Formula	Space group	measured	Method	Thermal expansion at 300 K (a) [ppm/K]	Thermal expansion at 300 K (b) [ppm/K]	Thermal expansion at 300 K (c) [ppm/K]
D022 TiAl3	I4/mmm, no. 139	linear thermal expansion coefficient = 10.65 10⁻⁶/K (293 to 1143 K), linear thermal expansion coefficient = 14 10⁻⁶/K	DFT-r2SCAN	9.9	9.9	11.1
ilmenite-type MgTiO3	-	linear thermal expansion coefficient = 7.9 10⁻⁶/K (powder, in the basal plane, 298 to 473 K, high-temperature XRD), linear thermal expansion coefficient = 12.4 10⁻⁶/K (along c)	DFT-r2SCAN	6.9	6.9	10.7
orthorhombic tin oxide (SnO2)	Pbcn, no. 60	SnO2 (cassiterite, P42/mnm): linear thermal expansion coefficient = 3.92 10⁻⁶/K (single crystal, along c, 313 K); SnO2 (rutile, P42/mnm): linear thermal expansion coefficient = 3.3 10⁻⁶/K (in the basal plane, 298 K)	DFT-r2SCAN	5.6	2.7	3.7
monoclinic Gd2MoO6	-	-	DFT-r2SCAN	11.5	10.6	10.0
rhombohedral CdInPS	R3m, no. 160	-	r2SCAN+rVV10	4.5	4.5	4.2
Mo2C	Pbcn	linear thermal expansion coefficient = 7.8 10⁻⁶/K (β, orthorhombic)	DFT-r2SCAN	8.0	2.9	4.6